Calculated properties

At the PBE0 level, K<sub>2</sub>GeF<sub>6</sub> in Fm-3m shows a mean atomic volume of 16.1 Å^3/atom. Experimentally, K2GeF6 (P-3m1) has a volume of 14.13 Å³/atom (diffraction).
At the r2SCAN meta-GGA level, KIrCl<sub>2</sub>F<sub>4</sub> in C2/c shows an E<sub>f</sub> of -1.75 eV atom⁻¹.
At the CHGNet 0.3.0 (machine-learned potential) level, FeNiHf<sub>2</sub>O<sub>6</sub> in R3 shows a C44 of 42.55 GPa, a highest Gamma-point phonon wavenumber of the calculated cell of 599.2 cm^-1, a ν<sub>VRH</sub> of 0.339, a longitudinal sound velocity v<sub>l</sub> (polycrystalline) of 4.877 km s⁻¹, a transverse elastic wave velocity in the polycrystal of 2.408 km s⁻¹ and an elastic Debye temperature θ<sub>D</sub> of 353.7 K.
According to r²SCAN+rVV10, K<sub>2</sub>V<sub>3</sub>O<sub>8</sub> fresnoite (remark: the magnetic order is undecided) has a site magnetic moment (max.) of 0.61 Bohr magnetons, a magnetization of 0.06 T and a ferromagnetic stabilization energy relative to the lowest competing magnetic order of 0.0 meV per magnetic atom. In experiments on it, the ordered moment is 0.72 μB (single crystal, for V, 1.6 K, single-crystal neutron diffraction).
According to DFT (PBE), alpha-quartz SiO<sub>2</sub> in P3<sub>2</sub>21 (+2% uniaxial strain along [11-20], other dimensions held) has an effective mass of electrons of 0.59 mₑ. Experiment gives SiO2 (amorphous) an electron mass of 0.5 m_e (film, tunnelling effective mass, thermally grown thin oxide, Fowler-Nordheim tunnelling).
At the r2SCAN meta-GGA level, Mn<sub>5</sub>TiN<sub>4</sub> in P4/mmm (remark: the magnetic order is undecided) shows a magnetization M of 0.00 μB/atom.
At the r2SCAN meta-GGA level, AlTi<sub>2</sub>O<sub>5</sub> in Cmcm shows an E<sub>f</sub> of -3.25 eV atom⁻¹.
According to r²SCAN+D3(BJ), a two-dimensional structure of AlSe in C2/m (4 layers) has a cleavage energy of 0.24 J/m2.
At the r²SCAN+rVV10 level, Sr(OH)<sub>2</sub> in Imm2 shows a crystallographic density D<sub>x</sub> of 3.59 g/cm³, a decomposition energy (negative if stable) of 154 meV per atom and a cohesive energy of the solid of 4.32 eV atom⁻¹.
At the r2SCAN meta-GGA level, LiNi<sub>3</sub>O<sub>4</sub> in Pm-3m shows a site magnetic moment (max.) of 1.43 Bohr magnetons, a magnetization of 0.00 T, a magnitude of the spin polarisation P at the Fermi energy of 0.0 % and a ferromagnetic stabilization energy relative to the lowest competing magnetic order of -25 meV per magnetic atom.
According to DFT (PBEsol), fcc Pd (+1.12% shear strain between [110] and [001]) has a bulk resistivity at room temperature of 8.3 μΩ-cm. As measured, unstrained Pd (Fm-3m) has a resistivity of 10.8 μΩ cm (293 K).
According to PET-OMAD-S (machine-learned potential), CaWO<sub>4</sub> in I4<sub>1</sub>/a has a C44 of 28.00 GPa, a highest Gamma-point phonon wavenumber of the calculated cell of 897.2 cm^-1, a ν<sub>VRH</sub> of 0.345, a longitudinal sound velocity v<sub>l</sub> (polycrystalline) of 4.389 km s⁻¹, a transverse elastic wave velocity in the polycrystal of 2.136 km s⁻¹ and an elastic Debye temperature θ<sub>D</sub> of 305.3 K. Measurements on CaWO4 (I41/a) find a C44 of 34 GPa (single crystal, 293 K), a Poisson's ratio of 0.31 (tetragonal, 293 K, Hill average of single-crystal elastic constants), a longitudinal speed of sound of 4.697 km/s (tetragonal, 293 K, Hill average of measured adiabatic single-crystal elastic constants), a transverse speed of sound of 2.466 km/s (tetragonal, 293 K, Hill average of single-crystal elastic constants) and a Debye temperature of 349.1 K (tetragonal, 293 K, from elastic constants, Hill average of single-crystal elastic constants).
According to r²SCAN+D4, Zr2NbI6 in P-1 has a magnetization M of 0.00 μB/atom.
According to r2SCAN meta-GGA, Ta<sub>3</sub>Ru<sub>2</sub>Al in P4/mmm has a softest optical mode frequency at q = 0 (negative if unstable) of 74.27 cm^-1.
According to G0W0@r²SCAN, before the exciton, tetragonal BiOBr in P4/nmm has a calculated G₀W₀ quasiparticle gap (excitonic effects neglected) of 3.54 eV.
According to mBJ, Mg2Si in Fm-3m (+2% uniaxial strain along [111]) has a calculated minimum vertical band gap of 2.221 eV. Measurements on unstrained Mg2Si (antifluorite, Fm-3m) find a smallest direct gap of 2.27 eV (E0 transition at k = 0, tentative assignment, electroreflectance).